First-principles data

crystal & symmetry & system & functional & remark & result & experimental value \\
\hline
TaMo5 & Cmmm & - & HSE & - & DOS within ~0.2 eV of E_F 0.398 states/eV per atom & - \\
BiTeI on ZrSeS & - & - & r2SCAN+rVV10 & - & E_bind 11.6 meV/Å^2; interlayer separation 3.51 angstrom; potential step due to the interface dipole -0.0657 eV & - \\
Ag4FeIr3(SO4)8(100) surface & C2/m & - & r²SCAN & perhaps lowered by a distortion & surface energy 0.6 J/m2 & - \\
Cu & Fm-3m & - & r²SCAN & - & bulk modulus B_0 163 GPa & bulk modulus = 137.8 GPa \\
W2N3 & P3_1 & - & HSE & - & calculated VBM–CBM gap 0.0 eV & - \\
Ca2Mg3Au2In & Cm & - & r²SCAN & - & Fermi-level density of states g(E_F) in the presence of SOC 0.45 per eV per atom & - \\
BaCaZnBi2 & Cmc21 & - & r2SCAN+rVV10 & - & calculated VBM–CBM gap 0.2 eV & - \\
Ag2InAlS2TeSe & P1 & - & r²SCAN & - & directionally averaged hole effective mass (harmonic mean) 0.409 m0 & - \\
ZnCN2 & R-3m & n-type conduction & r2SCAN+SOC & - & Seebeck coefficient at 900 K and a carrier concentration of 1e+18 cm⁻³ -684 μV/K; Seebeck coefficient at 900 K and a carrier concentration of 1e+19 cm⁻³ -486 μV/K; Seebeck coefficient at 900 K and a carrier concentration of 1e+20 cm⁻³ -291 μV/K; Seebeck coefficient at 900 K and a carrier concentration of 1e+21 cm⁻³ -119 μV/K & - \\
RbAlSiO4 & Pna21 & - & r²SCAN & - & average electron effective mass 0.47 m0 & - \\
Ba2GeS2Se2 & P2_1/m & - & GGA-PBEsol & - & ε(0) 13 & - \\
NaNiO2 & P2/c & fixed NaMnO2 cell & GGA-PBEsol & - & magnetization M 0.0 Bohr magnetons per atom & - \\
ordered Hg0.5Zn0.5S & Pna2_1 & - & LDA & doubtful: it includes the strain energy of another functional's geometry & E_f -0.5 eV/atom & - \\
Sr2PtAu3In4 & P-4m2 & - & r²SCAN & - & Drude plasma frequency 4.86 eV; square root of the mean-square Fermi velocity 6.92 ×10⁵ m/s; product of resistivity and mean free path 15.5 ×10⁻¹⁶ Ω m²; lowest Drude plasma frequency 3.49 eV; ω_p,max 5.41 eV; electrical resistivity times electron mean free path (ρ·λ) for transport along the best axis 12.3 ×10⁻¹⁶ Ω m² & - \\
MoO3 & R3c & - & r²SCAN & without LO-TO splitting & ω_max(Γ) 1021 cm⁻¹ & MoO3 (orthorhombic alpha, Pnma): highest zone-centre phonon = 994 cm⁻¹ (powder, micro-Raman) \\
Zr2Nb2C3 & C2/m & - & r²SCAN & - & shear modulus 140 GPa; Young's modulus (Y) 343 GPa; Poisson's ratio σ 0.22; calculated density 6.95 g cm⁻³; bulk modulus −V(∂P/∂V) 205 GPa; universal anisotropic index 0.18 & - \\
Mg2HgTe3 & Cc & - & GW (G0W0@r2SCAN) & - & calculated VBM–CBM gap 2.5 eV & - \\
CaZnSi & P6_3/mmc & - & r²SCAN & - & DOS within ~0.2 eV of E_F 0.205 states/eV per atom & - \\
C2/m TaSb2(001) on F-43m AlAs(100) & - & - & r2SCAN+rVV10 with HSE06 band edges & this method failed a lab check: a barrier's change between two metals on one substrate & barrier height Φ_Bn 0.89 eV; barrier height Φ_Bp 1.09 eV & - \\
ordered Ge0.2Si0.8 & I-4m2 & at a pressure of 1 GPa & PET-OMAD-S (machine-learned potential) & - & minimum optical phonon frequency ω_min at the Γ point (imaginary modes negative) 78.87 cm⁻¹ & - \\
MgCu2Zn4 & I4/mmm & - & PET-OMAD-S (machine-learned potential) & - & minimum optical phonon frequency ω_min at the Γ point (imaginary modes negative) 78.80 cm⁻¹ & - \\
Bi2CoGaO6 & Cm & - & r2SCAN+U & - & second-order elastic constant C46 -6.4 GPa & - \\
BiCo4O8 & C2/m & - & HSE & - & calculated minimum direct band gap 2.00 eV & - \\
ScHfPd2 & P4/mmm & - & r²SCAN & - & Fermi-level density of states 0.79 per eV per atom & - \\
VW7 & P4/mmm & neutral hydrogen interstitial (H(i)), V-rich limit, 32-atom supercell & GGA-PBEsol & - & formation energy E_f 0.4 eV & - \\
BaZnCr2O8 & R-3 & - & r²SCAN & - & ε(0) 10 & - \\
ScTeI & Pmmn & - & r2SCAN+rVV10 shifted to the HSE06 gap & - & calculated absorption edge offset above E_g 0.49 eV; direct absorption edge (α = 10 μm⁻¹) 2.46 eV; direct-transition absorption coefficient α(589 nm) 6.3 per μm; limiting efficiency of a 0.5-micrometre-thick solar cell based on the direct absorption spectrum 17.3 % & - \\
CrMn2Ni & P4/mmm & - & r²SCAN & - & interband contribution to ε_2 at 3 eV 18; interband contribution to ε_2 at 5 eV 7.1 & - \\
GdCd4O(BO3)3 & Cm & - & BLYP & - & E_f -2.1 eV/atom & - \\
La2YbS4 & I-42d & - & r²SCAN & - & ⟨q_Bader⟩(La) 1.88 e; ⟨q_Bader⟩(Yb) 1.58 e; ⟨q_Bader⟩(S) -1.33 e & - \\
V6Si5 & Ibam & - & r²SCAN & - & Drude plasma frequency 2.17 eV; square root of the mean-square Fermi velocity 1.94 ×10⁵ m/s; product of resistivity and mean free path 22.2 ×10⁻¹⁶ Ω m²; lowest Drude plasma frequency 1.75 eV; ω_p,max 2.43 eV; electrical resistivity times electron mean free path (ρ·λ) for transport along the best axis 17.7 ×10⁻¹⁶ Ω m² & - \\
TiCoP & Pnma & - & r²SCAN & - & Drude plasma frequency 1.06 eV; square root of the mean-square Fermi velocity 1.85 ×10⁵ m/s; product of resistivity and mean free path 92.0 ×10⁻¹⁶ Ω m²; lowest Drude plasma frequency 0.95 eV; ω_p,max 1.15 eV; electrical resistivity times electron mean free path (ρ·λ) for transport along the best axis 76.7 ×10⁻¹⁶ Ω m² & - \\